{"compound": "CaYZn2", "space_group": "P4/mmm, #123", "method": "r2SCAN", "V/N [Å3/atom]": 23.2}
{"compound": "La3NiAu", "space_group": "C2/m, #12", "method": "r2SCAN", "V/N [Å3/atom]": 28.2}
{"compound": "zircon ScVO4", "system": "+2% biaxial strain in the (001) plane", "method": "HSE06", "V/N [Å3/atom]": 12.1, "measured": "unstrained ScVO4 (I41/amd): volume = 11.72 Å³/atom (diffraction)"}
{"compound": "Ca3Ga2Sb4", "space_group": "C2/c, #15", "method": "r²SCAN0", "V/N [Å3/atom]": 29.6}
{"compound": "Nb4Cr2IrRh", "space_group": "P4/mmm, #123", "method": "PBEsol", "V/N [Å3/atom]": 15.0}
{"compound": "CuZrTiO5", "space_group": "P212121, #19", "method": "r2SCAN", "V/N [Å3/atom]": 11.1, "measured": "volume = 11.01 Å³/atom (295 K, diffraction)"}
{"compound": "Fe12P5", "space_group": "R32, #155", "method": "r2SCAN", "V/N [Å3/atom]": 11.2}
{"compound": "Co7Ag", "space_group": "Fm-3m, #225", "method": "BEEF-vdW", "V/N [Å3/atom]": 12.0}
{"compound": "CoTa2F12", "space_group": "P-1", "method": "r²SCAN+U+rVV10", "V/N [Å3/atom]": 13.1}
{"compound": "Pb4ScTa3O13", "space_group": "R3m, #160", "method": "r2SCAN", "V/N [Å3/atom]": 14.3}
{"compound": "In3Sn2", "space_group": "P-3m1, #164", "method": "LDA", "V/N [Å3/atom]": 27.6}
{"compound": "SnPt2S4Se2", "space_group": "P3m1, #156", "method": "PET-MAD-S 1.6+D3(BJ) (machine-learned potential)", "V/N [Å3/atom]": 20.7}
{"compound": "KMoBr6", "space_group": "R-3m", "method": "MACE-MPA-0 (machine-learned potential)", "remark": "doubtful: it relaxed to a cell whose proportions differ from the given one's by over 8%", "V/N [Å3/atom]": 35.8}
{"compound": "La2Al2SeS3", "space_group": "Cm, #8", "method": "BEEF-vdW", "V/N [Å3/atom]": 23.5}
{"compound": "CuScSnSe2S", "space_group": "Cmcm, #63", "method": "r2SCAN", "V/N [Å3/atom]": 20.9}
{"compound": "CsInO", "space_group": "Fmmm", "method": "r2SCAN", "V/N [Å3/atom]": 30.4}